DFT results

When ZrVW8 (space group P4/n) is calculated with PBE, the volume is 16.3 Å³ per atom.

When SnCu3 (space group P63/mmc, #194) is calculated with r2SCAN, the volume is 14.1 Å³ per atom. Experimentally, SnCu3 (Cmcm) has a volume of 14.28 Å³/atom (293 K, diffraction).

We ran PBEsol on cubic trivanadium silicide and found that its volume is 12.6 Å³ per atom. Measurements on V3Si (Pm-3n) find a volume of 13.24 Å³/atom (diffraction).

When cubic tripotassium bismuthide (under an applied pressure of 1 GPa) is calculated with r2SCAN, the volume is 37.3 Å³ per atom. In the lab, K3Bi (P63/mmc) at ambient pressure shows a volume of 45.17 Å³/atom (diffraction).

We ran r2SCAN on Li2CuO2 (space group C2/m) and found that its volume is 9.2 Å³ per atom. As measured, Li2CuO2 (Immm) has a volume of 9.80 Å³/atom (diffraction).

We ran r2SCAN on PdRhFe2 (space group P4/mmm, #123) and found that its volume is 13.6 Å³ per atom.

When AgMgLi2 (space group Pmma, #51) (2:2 superlattice) is calculated with SevenNet-0 (machine-learned potential), the volume is 18.1 Å³ per atom.

We ran SevenNet-0 (machine-learned potential) on Si3HfCN3 (space group P4mm, #99) and found that its volume is 9.5 Å³ per atom.